hexagonal WSeS (P-6m2) was studied in GW (G₀W₀@r2SCAN), where its calculated band-gap energy equals 1.18 eV. As measured, WSeS (P3m1) has an optical gap of 1.9 eV (film, 1 layer, 0 K, photoluminescence).